Calculated properties

Compound  Space group  System  Functional  Remark  Result  expt.
monoclinic Cs2PbZn2Te4  C2/m, no. 12  -  DFT-PBEsol  -  calculated band gap 0.73 eV  -
rhombohedral ZnAl4As4Se  R3m, no. 160  -  DFT-r2SCAN  -  hole mass (in the ab plane) 0.59 m_e; hole mass (along c) 14 m_e  -
chalcopyrite AgGaS2  I-42d  +1.5% uniaxial strain along [001], other dimensions held  DFT-r2SCAN  -  lowest optical phonon at the zone centre (negative if imaginary) 36.88 cm⁻¹; mean electronic relative permittivity 6.248; long-wavelength refractive index (mean over directions) 2.500  unstrained AgGaS2 (I-42d): electronic permittivity = 5.7 (optical reflectivity); unstrained AgGaS2 (chalcopyrite, I-42d): refractive index = 2.32
rhombohedral Tl3SbS3  R3m, no. 160  -  r2SCAN + spin-orbit coupling  The undoped crystal's own electrons and holes change the coefficient by 10 μV/K or more up to 10¹⁸ per cm³ at 900 K, and the second set's often at heavier doping and lower temperature too. Those values hang on the gap, and on giving electrons and holes the same relaxation time. r2SCAN usually makes a gap too narrow. HSE06 gives these bands a gap of 1.58 eV  undoped Seebeck coefficient with scattering by density of states (900 K) -602 μV/K  -